DFT results

F₂ORu [Immm] | r2SCAN+rVV10 and HSE06 | static permittivity 26
Cu₂GaO₄Sc [P3̄m1], (1+1) SL | PBEsol | static permittivity 12
BaO₃Pt [P6₃mc] | r2SCAN | static permittivity 13
H₃NO₆Sr₂ [P6̄2m] | r2SCAN | static permittivity 8
Hf3SnO8 [P2] | r2SCAN | static permittivity 19; vs observed: Hf3SnO8 (alloy, Pbcn): static permittivity = 13 (dielectric measurement)
Cs₂Li₁₄O₁₄Pb₃ [Immm] | r2SCAN | static permittivity 11
In2SiO5 [C2/c] | PBE0 | static permittivity 11
zircon (O₄SiZr) | PBE0 | static permittivity 12; vs observed: static permittivity = 12 (zircon, 293 K)
Li4Al2Ti5Nb4O25 [Cmc21] | r2SCAN | static permittivity 23
BeO [F-43m], +3% biaxial strain in the (001) plane | PBEsol | static permittivity 7; vs observed: unstrained BeO (wurtzite, P63mc): static permittivity = 6.5 (293 K, at 1 MHz)
GeO₄V [I4₁md] | r2SCAN+U and HSE06 | static permittivity 36
CuMg₃O₄ [Cmmm] | r2SCAN and HSE06 | static permittivity 12
CaCuF₆Mg [P3̄1c] | r2SCAN and HSE06 | static permittivity 6
Al₃As₄In [Cm] | PBEsol (remark: doubtful) | static permittivity 13
As₄Sn₂Sr₃ [P2₁/c] | r2SCAN and r2SCAN+rVV10 | static permittivity 16
KN₆Rb [I422] | PBEsol | static permittivity 6
cubic Na₃SbSe₄ | PBEsol (remark: doubtful) | static permittivity 15
Ag₂Ba₂S₂Se [C2/m] | r2SCAN and r2SCAN+rVV10 | static permittivity 12
BeLiO₄V [I4̄], (100) biaxial strain, ε = +1.5% | PBEsol | static permittivity 8
RbKAuAs [P21/m] | PBEsol (remark: doubtful) | static permittivity 13
vacancy-ordered double perovskite Cl₆Cs₂Sn [Fm3̄m] | r2SCAN and r2SCAN+rVV10 | static permittivity 5
BeCu₂Se₄Sn [I4̄] | r2SCAN | static permittivity 13
CdMgS₂ [P3m1] | r2SCAN | static permittivity 7
CLaN₂O₂Y [P3m1] | r2SCAN | static permittivity 12